With r2SCAN, we obtain for Mn3GeN (Pm-3m) a highest magnetic moment on any atom of 3.23 μB, a magnetic polarization J of 0.66 T, an absolute value of the spin polarization at E_F of 18 % and an E(lowest non-FM order) − E(FM) of -192 meV per magnetic atom. As measured, Mn3GeN (T4 tetragonal, I4/mcm) has a saturation moment per atom of 0.158 μB (approximate, extrapolated to 0 K and infinite field).
Calculations on LiSnF₃ (R3m, #160) with r2SCAN yield a net magnetic moment μ of 0.00 μB/atom.
Calculations on a 2D sheet of Hf₃ZrS₄Se₄ (Pm, #6) (layer number N = 1) with PET-MAD-S 1.6+D3(BJ) (machine-learned potential) yield a cleavage energy of 0.33 J m⁻².
Calculations on CrMnPdPt (P4mm) with r2SCAN yield a net magnetic moment μ of 0.00 μB/atom.
Calculations on an IrCoGeSi(100) slab (P2₁, #4) (d_slab = 4.6 Å) with r²SCAN+rVV10 (remark: doubtful: it includes the strain energy of another functional's geometry) yield a surface energy per unit area of 1.60 J m⁻².
Calculations on Ca₃Fe₂O₅Br₂ (Fmm2, #42) with r2SCAN yield a highest magnetic moment on any atom of 3.60 μB, a magnetic polarization J of 0.00 T and an E(lowest non-FM order) − E(FM) of -370 meV per magnetic atom.
With r²SCAN+U, we obtain for CdNi₂O₄ (Imma, #74) a formation energy from the elements of -1.05 eV per atom.
Calculations on Ca₂AlSi₃ (Fmmm, #69) with r²SCAN, for the best-conducting or the mean polarisation yield a lowest plasmon energy ħω_p (highest-conductivity or averaged polarization) of 14.30 eV.
With r²SCAN+rVV10, we obtain for K2Li2Be3F10 (P21212) an ε(0) of 4.4.
With r²SCAN+rVV10, we obtain for an AgBa₂O₂I(10-14) slab (R-3m, #166) an E_vac − E_VBM of 4.48 eV.
With PBEsol, we obtain for HfZrCN (P4/mmm, #123) a lattice constant a of 3.243 Å, a c-axis lattice parameter of 4.581 Å, a density of 10.19 g/cm³ and a nearest-neighbor distance averaged over all atoms of 2.290 Å.
Calculations on a 2D sheet of BiSbSeTe₂ with PBE (remark: doubtful) yield an electron affinity (EA) of 4.55 eV.
Calculations on B2 ruthenium aluminide (Pm-3m, #221) with PBEsol yield an Allen–Dynes logarithmic average frequency of 19.1 meV, a defect-free London length λ_L of 29 nm, a superconducting coherence length in the clean limit of 4337 nm and a λ⟨ω²⟩ of 177 meV².
Calculations on Pt₃S₂Cl₂ (Immm, #71) with an optimally tuned hybrid (PBE-based) yield a tuned SR EXX fraction of 23.1 % and a quadratic spread of the Wannier function used to tune the functional of 1.41 Å².
With optB88-vdW, we obtain for Co2NiPtGe2Si2 (P4mm) (2 + 2 superlattice) a highest spin magnetic moment among all atomic sites of 0.276 μB.
With PBE, we obtain for rock-salt LaS (Fm-3m) (-1.6% biaxial strain in the (001) plane) a min. optical phonon freq. at Γ (imag. as negative) of 245.0 cm-1.
Calculations on manganese molybdate (I4₁/a, #88) with HSE06 yield a calculated band gap of 3.46 eV.
With PBEsol, we obtain for TiZrN₂ (P-6m2, #187) (in the HfZrN₂ lattice) a ρλ figure of merit for c-axis transport of 8.382 10⁻¹⁶ Ω m².
With PET-OMat-S (machine-learned potential), we obtain for Zr₃CN₂ (I4/mmm, #139) (remark: without LO-TO splitting) a highest optical phonon frequency at Γ of 541 cm-1.
Calculations on Hf₂NH₂ (P-3m1, #164) with r²SCAN+rVV10 yield a mean atomic volume of 9.7 Å^3/atom.
With HSE06, we obtain for La₄I₉Br₃ (Pmm2, #25) a calculated direct gap E_g^dir of 2.85 eV.
Calculations on a Mg₂NiSi(0001) slab (P6₃/mmc, #194) (ISPIN = 1) with r2SCAN yield a surface energy per unit area of 0.77 J m⁻².
With GLLB-SC, we obtain for Ge2SSe (P21/m) an effective mass of electrons of 0.27 m0.
With r2SCAN, we obtain for NaOs₂Si₂ (I4/mmm, #139) a density of 9.31 g/cm³, an energy relative to competing phases of 89 meV per atom, a cohesive energy E_c of 5.54 eV per atom and a DOS at E_F of 0.59 per eV per atom.
With PBEsol, we obtain for Ta2NbN3 (P-62m) an αK_T (PBEsol, 300 K) of 4.39 MPa/K.
Calculations on RbNbCl3 (P-6m2) with r²SCAN+rVV10 yield a density of 3.70 g/cm³, an energy relative to competing phases of 131 meV per atom and a cohesive energy E_c of 4.04 eV per atom.
Calculations on Mn₂Hf₃O₈ (R-3m, #166) with PBE yield a mean atomic volume of 13.4 Å^3/atom.
With r²SCAN+rVV10, we obtain for rocksalt scandium phosphide a formation energy from the elements of -1.71 eV per atom. As measured, it has a formation enthalpy of -343 kJ/mol (298 K, Knudsen effusion at 1767-2209 K).
Calculations on Cs3AcAsO3(AsO4) (P3m1) with r2SCAN yield a formation energy from the elements of -2.18 eV per atom.
Calculations on LiHg(BF₄)F₂ (P1, #1) with r2SCAN yield a calculated direct gap E_g^dir of 4.90 eV.
Calculations on K₂Ni₃Se₄ (Fddd, #70) with r²SCAN+rVV10 yield a net magnetic moment μ of 0.00 μB/atom.
With PBEsol, harmonic, we obtain for SmPtSn (Pnma, #62) an ω_max (PBEsol phonons) of 190 cm-1, a most negative imaginary-mode wavenumber calculated with the PBEsol functional (0 if none) of 0 cm-1, a lowest non-acoustic phonon frequency at Γ using the PBEsol functional (negative values denote imaginary modes) of 57 cm-1, a normalized first moment of the Sn partial phonon DOS (PBEsol) of 139 cm-1, a DFT-PBEsol per-axis ⟨u²⟩^(1/2) of Sn at T = 298 K of 0.082 Å and a DFT-PBEsol per-axis ⟨u²⟩^(1/2) of Sn at T = 0 K of 0.0355 Å.